DFT results

crystal; space group; theory; remark; result; lab value
spinel Co3O4; -; LAK; without LO-TO splitting; highest phonon wavenumber at q = 0 (without LO–TO splitting) 675 1/cm; highest zone-centre phonon = 690 cm⁻¹ (roughly, at room temperature, by Raman scattering, on a polycrystal)
MgHg2Te3; Cc; r2SCAN+rVV10; -; "largest phonon frequency in the Brillouin zone 262 1/cm; highest zone-centre LO frequency 262 1/cm; phonon band centre 109 1/cm; Debye temperature from the mean lattice vibrational frequency 209 K; largest phonon DOS gap 102 1/cm; zero-point energy correction 20.3 meV/atom"; -
ZrTa5C5; Cm; RPBE; -; adsorption energy of atomic hydrogen at the GGA-RPBE level -0.32 eV; -
Zr2Co2In; P4/mbm; r2SCAN meta-GGA; metallic, and in good metals electrons carry most of the heat; "bulk-to-shear modulus ratio 2.00; longitudinal speed of sound 5.07 km s⁻¹; transverse speed of sound 2.78 km s⁻¹; average speed of sound 3.10 km s⁻¹; characteristic Debye temperature Θ 356 K; minimum lattice thermal conductivity κ_min 0.88 W/mK"; -
CdAs2; I4122; DFT-LDA; -; volume 24.1 Å³ per atom; -
ScMgIr2Ga2; P-3m1; r2SCAN meta-GGA; -; "Bader partial charge averaged over Sc sites 1.59 e; Bader partial charge averaged over Mg sites 1.61 e; Bader partial charge averaged over Ir sites -1.81 e; Bader partial charge averaged over Ga sites 0.21 e"; -
C10H12Cu2N10O2; P21/c; HSE06 hybrid DFT; -; theoretical bandgap energy 4.00 eV; -
Pb2MgSe3; Immm; M08-SO; -; theoretical lowest direct bandgap 3.296 eV; -
HAs2PO6; P2_1/c; r2SCAN+rVV10; -; "vertical distance between the top and bottom atoms of a layer 4.15 Å; center-to-center distance between adjacent layers in the bulk 5.78 Å; closest atomic contact between neighboring layers 2.99 Å"; -
BiScF6; R-3; r2SCAN meta-GGA; -; "centroid of the Bi-projected phonon DOS 103 1/cm; centroid of the Sc-projected phonon DOS 308 1/cm; centroid of the F-projected phonon DOS 234 1/cm"; -
CsMgCrF6; P312; r2SCAN+U; -; "ΔE_hull 17 meV/atom; ρ 3.44 g/cm^3"; -
CaAlF6; Fm-3m; mBEEF; -; theoretical bandgap energy 0.00 eV; -